Computed values

Formula, Symmetry, System, Functional, Remark, Volume per atom [A^3/atom], observed
HfTi2Cu3, P-3m1, -, PBEsol, -, 14.9, -
chalcostibite CuSbS2, -, -, r²SCAN-L, -, 21.2, volume = 20.70 Å³/atom (diffraction)
ZnAl2Se4, I-42m, -, LDA, -, 22.8, ZnAl2Se4 (I-4): volume = 23.58 Å³/atom (diffraction)
Pt2SnGeSe2, "P21, monoclinic", -, PET-OMat-S (machine-learned potential), -, 20.3, -
Pd5Mg, "C2/m, monoclinic", -, PET-OMat-S (machine-learned potential), -, 15.5, -
PtNiGe2Si2, "R-3m, rhombohedral", +1.2% uniaxial strain along [0001], r2SCAN, -, 15.7, -
PbMg5Se4Te2, "P3m1, trigonal", -, HSE06, -, 30.6, -
ZrTi2S3Se3, "P3m1, trigonal", -, r²SCAN+D3(BJ), -, 21.7, -
CdAlSbSe, R3m, -1% biaxial strain in the (0001) plane, MACE-MPA-0+D3(BJ) (machine-learned potential), -, 28.1, -
SrPd2Sb2, P21/m, -, r2SCAN, -, 23.5, -
Ga6Se5S, P3m1, +1.6% uniaxial strain along [1-100], HSE06+D3(BJ), -, 23.3, -
SrSiAs2, "I-42d, tetragonal", -, r2SCAN, -, 25.5, -
InGaS2, "C2/c, monoclinic", -, r2SCAN, -, 24.9, -
LaLuS2F2, C2/m, -, r²SCAN-L, -, 17.7, -
KNaPrNbO5, "P4/nmm, tetragonal", -, r2SCAN, -, 15.3, -
CoPdNi2Si4, "Pm, monoclinic", -3% biaxial strain in the (001) plane, MS-B86bl, -, 12.1, -
rock-salt GaAs, -, -, PET-OMAD-S (machine-learned potential), -, 18.7, GaAs (F-43m): volume = 22.59 Å³/atom (diffraction)
Mn2N, P63/mmc, -, LDA, -, 8.3, -
Li2InGaSe4, I-4, -, B3LYP, -, 25.9, -
SrCa2Te3, P-3m1, -, GAM, -, 36.2, -
TaMo, Fd-3m, -, PBEsol, -, 16.3, -
Mg3HgTeSe3, Ima2, -, r2SCAN, -, 28.7, -
BaPbWO6, "P312, trigonal", at 4 GPa, r2SCAN, -, 15.6, -
Ca2ScRuO6, "Fm-3m, cubic", -, PBEsol, not the ground state; doubtful, 12.1, -